KLi₂Bi₃Se₆ in C2/m; r2SCAN+rVV10; volume 26 Å³ per atom
Ru₂Al in P3̄m1; HISS (remark: not the ground state); volume 13 Å³ per atom
FrGdGeS₄ in P2₁2₁2₁; r2SCAN+rVV10; volume 28 Å³ per atom
In₂RuO₆ in P4₂/mnm; DFT-r2SCAN; volume 12 Å³ per atom
Rb₂LiAlF₆ in P3̄m1; PET-MAD-S 1.6 (machine-learned potential); volume 15 Å³ per atom
fluorite-type PtSn₂, -1.5% biaxial strain parallel to (111); DFT-HSE06; volume 22 Å³ per atom [expt.: unstrained PtSn2 (Fm-3m): volume = 22.19 Å³/atom (diffraction)]
CaMgAg₄Si₂S₈ in Amm2; DFT-r2SCAN; volume 22 Å³ per atom
Sr₂OBr₂ in Ibam; DFT-r2SCAN; volume 28 Å³ per atom
YPb2 in P21/m; DFT-r2SCAN; volume 29 Å³ per atom [expt.: YPb2 (Cmcm): volume = 27.77 Å³/atom (diffraction)]
Mg₂LaPt in Cmcm; DFT-PBEsol; volume 23 Å³ per atom
PdNi₂InSb in P3m1, external pressure of 5 GPa; AM05; volume 16 Å³ per atom
Sc2CuAgTe4 in Ima2; DFT-PBEsol; volume 25 Å³ per atom
SrSn₂ in P3̄m1; r2SCAN+rVV10; volume 33 Å³ per atom
CdCoO₂ in P4/mmm; vdW-DF2; volume 13 Å³ per atom
KLiAg₂I₄ in I222; r2SCAN+rVV10; volume 34 Å³ per atom
NbFePd₄ in Cmmm; DFT-r2SCAN; volume 15 Å³ per atom